First-principles data

Calculations on Ca5Bi3O12 in P-62m with r2SCAN yield an interband ε2 (3 eV) of 2.4 and an interband ε2 (5 eV) of 0.66.

Calculations on monoclinic Na₂ErYS₄ in P2/m with r2SCAN yield a hole mass (along a) of 0.77 m_e, a hole mass (along b) of 0.77 m_e and a hole mass (normal to the ab plane) of 2.8 m_e.

With a hybrid's calculation of manganese's light (HSE06 ΔSCF on r²SCAN+U's structure, scaled to measurement), we obtain for rhombohedral LiZnAsO₄ in R3 an energy of Mn²⁺'s emission of 2.359 eV.

With r2SCAN, we obtain for tetragonal BaPdGa₆ in P4/mmm ((001) in-plane biaxial strain of -1%) a lattice constant a of 4.430 Å, a lattice constant c of 8.140 Å, a density of 6.881 g/cm³, a mean distance to the nearest neighbour of 2.686 Å, a shortest distance from Ga to its first shell of neighbours of 2.571 Å and a longest distance from Ga to its first shell of neighbours of 2.694 Å.

With r²SCAN+rVV10 shifted to the HSE06 gap, we obtain for monoclinic Tl₃Pb₂NbS₆ in C2/m a refractive index at long wavelengths of 3.57, an electronic permittivity of 12.8, a refractive index at 589 nm of 3.86, a birefringence at long wavelengths of 0.137, a birefringence at 589 nm of 0.282 and an onset of direct absorption at 1 per μm of 1.36 eV.

With r2SCAN, we obtain for NiAs-type ScTe a shear modulus of 37 GPa and a Young's modulus of 95 GPa.

Calculations on TiZnSn in Cmmm with r2SCAN yield a bulk modulus of 101 GPa.

Calculations on monoclinic CuPd₃O₈ in C2/m with r²SCAN + spin-orbit coupling yield a magnetic anisotropy constant of 0.059 MJ/m³ and a magnetic anisotropy energy of 0.049 meV per magnetic atom.

With r2SCAN, we obtain for orthorhombic Eu₂AuGe₃ in Fmmm a mean Bader basin volume (Eu) of 20.7 Å³, a mean Bader basin volume (Au) of 27.8 Å³ and a mean Bader basin volume (Ge) of 24.0 Å³.

Calculations on NbTa2C2 in R-3m with PBEsol+DMFT yield a largest lasting moment of a d shell in the paramagnet of 0.000 μB, a largest instantaneous moment of a d shell of 1.661 μB and a mass enhancement of the quasiparticles of 1.013.

Calculations on CrB-type NiB (temperature: 600 K) with r2SCAN yield a cubic forces at classical thermal displacements percent of harmonic of 23, a four phonon percent of heat carrying phonons scattering of 17 and a tunnelling percent of conductivity of 2.

Calculations on Na2Y2ZrSe6 in C2/m with r²SCAN+rVV10 yield a field gradient Vzz (Zr) of -1.64 ×10²¹ V/m², a field gradient's asymmetry (Zr) of 0.49, a quadrupole coupling size (Zr) of 6.96 MHz and a highest NQR line (Zr) of 2.00 MHz.

Calculations on tetragonal Ga₅PAs₄ in I-4m2 with PBEsol yield a volume of 22.1 Å³ per atom.

Calculations on tetragonal Y₂FeAl₈ in P4/mmm with r2SCAN yield a volume of 18.1 Å³ per atom.

Calculations on a Ti–S defect pair (Ti_Hf–S_O) in monoclinic HfO₂ in P2₁/c with HSE06 (remark: S_O–Ti_Hf(+6) may not be converged; the host may rearrange around S_O–Ti_Hf(+6); shallow levels aren't counted) yield a highest stable charge of 6 e.

Calculations on Na4Si3Ge in Pmm2 (+1% biaxial strain in the (010) plane, other dimensions held) with PBEsol yield a density of states within about 0.2 eV of the Fermi level of 0.271 states/eV per atom, an energy relative to the unstrained cell of 1.355 meV/atom and a mean in-plane stress, positive in tension of 0.886 GPa.

Calculations on a Cu-site vacancy in monoclinic Cu₂SiSe₃ in Cc (4a site (0, 0.09, 0), most favorable growth conditions for the defect) with r²SCAN with HSE06 band edges yield a formation energy with Fermi level at valence band top (charge 0) of 0.64 eV and a formation energy with Fermi level at valence band top (charge -1) of 0.68 eV.

With r2SCAN, we obtain for tetragonal Pd₅AgZn₄ in P4/mmm a mean interband ε2 from 800 to 2500 nm of 17.

Calculations on orthorhombic Ca₂Ni₂Ag in Immm with r2SCAN yield a field gradient Vzz (Ca) of -2.22 ×10²¹ V/m², a field gradient's asymmetry (Ca) of 0.89, a quadrupole coupling size (Ca) of 2.19 MHz, a highest NQR line (Ca) of 0.429 MHz, a field gradient Vzz (Ni) of 1.88 ×10²¹ V/m² and a field gradient's asymmetry (Ni) of 0.03.

With r2SCAN, we obtain for the (010) surface of 2-MnP4 in P-1 (ending in P over P and Mn, from the bulk band edges) a surface ionization energy of 5.33 eV.

Calculations on CuCdNp2O8 in Cmmm with HSE06 yield a theoretical band gap of 2.97 eV.

Calculations on monoclinic Bi₃ScSe₆ in P2₁/m with r²SCAN + spin-orbit coupling (remark: The undoped crystal's own electrons and holes change the coefficient by 10 μV/K or more up to 10¹⁹ per cm³ at 600 K and up to 10²⁰ at 900 K, and the second set's often at heavier doping and lower temperature too. Those values, of which some even have their sign reversed, hang on the gap, and on giving electrons and holes the same relaxation time. r2SCAN usually makes a gap too narrow. HSE06 gives these bands a gap of 0.56 eV) yield a undoped conductivity over relaxation time (third, 300 K) of 0.00088 ×10¹⁸ per Ω m s, a undoped conductivity over relaxation time (third, 600 K) of 0.090 ×10¹⁸ per Ω m s and a undoped conductivity over relaxation time (third, 900 K) of 0.41 ×10¹⁸ per Ω m s.

Calculations on orthorhombic RbTl₂MgF₅ in Immm with r2SCAN yield a field gradient Vzz (Rb) of 4.48 ×10²¹ V/m², a field gradient's asymmetry (Rb) of 0.13, a quadrupole coupling size (Rb) of 14.4 MHz, a highest NQR line (Rb) of 7.24 MHz, a field gradient Vzz (Tl) of 5.63 ×10²¹ V/m² and a field gradient's asymmetry (Tl) of 0.86.

Calculations on L12 Pd₃Sn in Pm-3m ((111) in-plane biaxial strain of +1.5%) with PBEsol yield a lowest optical phonon at the zone centre (negative if imaginary) of 104.9 cm⁻¹.

Calculations on cubic HfO₂(110) deposited on ZnTe(110) with r²SCAN+rVV10 yield a work of separation of 0.80 J/m², a shortest distance across of 1.85 Å and an interface dipole of -1.45 eV.

Calculations on Mg3Pd4Al in I4/mmm with PET-MAD-S 1.6 (machine-learned potential) yield a shear modulus (Hill average) of 35.59 GPa, a Young's modulus (Hill average) of 95.74 GPa, an elastic constant C11 of 172.0 GPa, an elastic constant C12 of 45.57 GPa, an elastic constant C13 of 93.48 GPa and an elastic constant C33 of 117.7 GPa.

With r2SCAN, we obtain for Y2TiIr4Ge3 in P-4m2 a mean Bader basin volume (Y) of 15.0 Å³, a mean Bader basin volume (Ti) of 10.4 Å³, a mean Bader basin volume (Ir) of 23.2 Å³ and a mean Bader basin volume (Ge) of 15.2 Å³.

With HSE06+D3(BJ), we obtain for trigonal VSnS₂Se₂ in P-3m1 ((0001) in-plane biaxial strain of -2%) (remark: doubtful) a theoretical band gap of 0.23 eV.

With EAM (force field), we obtain for cubic ZrAuCu₄ in F-43m (+1.6% biaxial strain parallel to (111), zero out-of-plane strain) a lowest optical phonon at the zone centre (negative if imaginary) of 67.47 cm⁻¹.

Calculations on triclinic Hf₁₂O₂₃ in P1 with r2SCAN yield a density of 8.30 g/cm³, an energy above competing phases of 71 meV/atom and a cohesive energy of 7.73 eV/atom.

With r2SCAN, we obtain for tetragonal Sc₂ZrZn in P4mm an electrons per atom (filled shells, Sc 3d) of 1.9, a band centre from the Fermi level (filled shells, Sc 3d) of -0.93 eV, an electrons per atom (filled shells, Zr 4d) of 3.4, a band centre from the Fermi level (filled shells, Zr 4d) of -1.20 eV, an electrons per atom (filled shells, Zn 3d) of 9.9 and a band centre from the Fermi level (filled shells, Zn 3d) of -7.17 eV.

Calculations on monoclinic C₁₂H₉ClN₄Pt in C2/c with r²SCAN + spin-orbit coupling yield a valence spin splitting of 0.00 meV, a valence spin splitting coefficient α of 0.00 eV Å, a conduction spin splitting of 0.00 meV and a conduction spin splitting coefficient α of 0.00 eV Å.